r2SCAN+rVV10 gives PdCoO₂ (011̄5) on MgCN₂ (112̄0) (remark: this method failed a lab check: work of separation) a work of separation of 1.04 J/m².
r2SCAN+rVV10 predicts that CsRbPdSe₂ in #44 has an energy above hull of 8 meV/atom, a cohesive energy of 3.34 eV/atom and a density of 5.27 g/cm³.
r2SCAN with HSE06 band edges gives a native S interstitial in NaLuS₂ in #166 an emission width at 300 K (electron capture at charge +1) of 0.41 eV.
r2SCAN+rVV10 predicts that Rb₃Bi₂ScS₆ in #12 has a field gradient Vzz (Bi) of -0.92 ×10²¹ V/m², a field gradient's asymmetry (Bi) of 0.17, a quadrupole coupling size (Bi) of 9.38 MHz, a highest NQR line (Bi) of 1.56 MHz, a field gradient Vzz (Sc) of 0.76 ×10²¹ V/m² and a field gradient's asymmetry (Sc) of 0.30.
r²SCAN predicts that Zr3O in R-3c has a highest phonon energy of 54 meV.
r²SCAN predicts that Ca₂Os₂O₇ in #227 has a net moment of 0.00 μB per atom.
an optimally tuned hybrid (PBE-based, with a spin-orbit correction) gives BiBr₂F in #71 a theoretical excess of the least direct gap over the band gap, by the optimally tuned hybrid of 0.09 eV.
HSE predicts that FeZn3 in I4/mmm has a net moment of 0.58 μB per atom.
r2SCAN+D3(BJ) gives C₁₀H₁₀O₄Te₂ in #2 an energy of formation of -0.31 eV per atom.
r²SCAN gives ordered Sn₀.₂₅Ge₀.₅Si₀.₂₅ in #122 an energy above competing phases of 38 meV/atom.
r2SCAN+U predicts that Ti₃VO₈ in #21 has an electron mass (along c) of 3.3 m_e, an electron mass (along b) of 6.8 m_e and an electron mass (along a) of 18 m_e.
PBE0 gives ordered Ga₀.₄Al₀.₆N in #139 (external pressure of 4 GPa) a theoretical smallest direct gap of 5.181 eV. In the lab, Ga0.4Al0.6N (alloy, P63mc) shows a band gap of 5.0 eV (film, 10 K, band-edge photoluminescence peak).
PET-MAD-S 1.6 (machine-learned potential) gives B₅N₄Sb in #44 (remark: without LO-TO splitting) a top optical phonon of 1080 cm⁻¹.
r2SCAN+rVV10 gives HfP2S8 in P-4n2 an energy above hull of 3 meV/atom, a cohesive energy of 4.14 eV/atom, a density of 2.99 g/cm³ and a formation energy with spin-orbit coupling of -0.651 eV/atom.
r²SCAN gives PbCu₂O₂ in #15 a field gradient Vzz (Pb) of -30.4 ×10²¹ V/m², a field gradient's asymmetry (Pb) of 0.44, a field gradient Vzz (O) of -3.42 ×10²¹ V/m², a field gradient's asymmetry (O) of 0.34, a quadrupole coupling size (O) of 2.12 MHz and a highest NQR line (O) of 0.620 MHz.
r²SCAN predicts that Y6MoO12 in R-3 (at 600 K) has a frequency below which heat is carried (50%) of 62 cm-1 and a frequency below which heat is carried (90%) of 216 cm-1.
r2SCAN+rVV10 gives SnZr3Se6Te2 in P3m1 (at 4.5 GPa) a lattice constant a of 3.768 Å, a lattice constant c of 24.02 Å, a density of 6.306 g/cm³, a mean distance to the nearest neighbour of 2.706 Å and a mean distance from the Sn site to its 6 nearest neighbours of 2.775 Å.
r2SCAN+rVV10 predicts that Hg₂Cr₂TaSe₆ in #12 has a states at Fermi level with spin-orbit coupling of 0.32 per eV per atom.
r2SCAN shifted to the HSE06 gap gives Rb₄Ge₃B₆O₁₇ in #9 a refractive index at long wavelengths of 1.59, an electronic permittivity of 2.54, a refractive index at 589 nm of 1.61, a birefringence at long wavelengths of 0.020, a birefringence at 589 nm of 0.021 and a Abbe number of 71.
r²SCAN gives the (101̄2) surface of MnFeGe in #164 a work function of 4.43 eV.
r2SCAN+rVV10 gives PtGe (001) on SrBi₂Ta₂O₉ (100) a shortest distance across of 1.88 Å and an interface dipole of -0.28 eV.
r2SCAN+U predicts that Sr₇Mn₇O₂₀ in #10 has an electron mass (at 16° from c) of 0.54 m_e, an electron mass (along b) of 0.83 m_e and an electron mass (at 16° from the normal to the bc plane) of 9.0 m_e.
HSE predicts that Ba₂AuHfSe₅ in #36 has a theoretical band gap with spin-orbit coupling of 0.00 eV.
r2SCAN shifted to the HSE06 gap predicts that NaBa₂AmO₆ in #225 has an onset of direct absorption at 10 per μm of 4.56 eV, a direct absorption at 589 nm of 0.00 per μm and an efficiency of an ideal solar cell 0.5 μm thick by direct absorption of 0.0 %.
r²SCAN gives SrPdAl₄ in #51 a unscreened plasma energy of free electrons of 3.43 eV, a least unscreened plasma energy over polarisations of 2.88 eV, a lowest plasmon of 13.74 eV, a plasmonic quality −ε1/ε2 at 633 nm of 0.05, a sunlight absorbed by an opaque piece of 41 % and a daylight through a 10 nm film of 15 %.
r²SCAN gives KBa₅Hf₄RuTcO₁₈ in #10 a net moment of 0.00 μB per atom.
r²SCAN gives Cm₂Tl₃Pb₃ in #47 a plasma frequency of 4.57 eV, a rms Fermi velocity of 6.57 ×10⁵ m/s, a resistivity times mean free path of 17.2 ×10⁻¹⁶ Ω m², a lowest plasma frequency of 4.47 eV, a highest plasma frequency of 4.73 eV and a resistivity times mean free path along best axis of 16.2 ×10⁻¹⁶ Ω m².
r²SCAN predicts that migration of the Si interstitial in CdTe (2+ charge state) has a migration barrier (in all three dimensions) of 0.77 eV.
r2SCAN+D3(BJ) gives Li₂TiCl₆ in #148 (at the lattice parameters of Li₂HfCl₆) a lowest optical phonon at the zone centre (negative if imaginary) of 89.98 cm⁻¹.
r²SCAN predicts that Li₂Tl(CO₃)(PO₄) in #11 has a hole mass (at 2° from a) of 4.8 m_e and a hole mass (at 2° from the normal to the ab plane) of 22 m_e.
HSE predicts that K₂CrI₄ in #139 has a theoretical band gap of 0.00 eV.
r2SCAN+rVV10 predicts that cubic CsSrCl3 in Pm-3m (remark: without LO-TO splitting) has a top optical phonon of 258 cm⁻¹.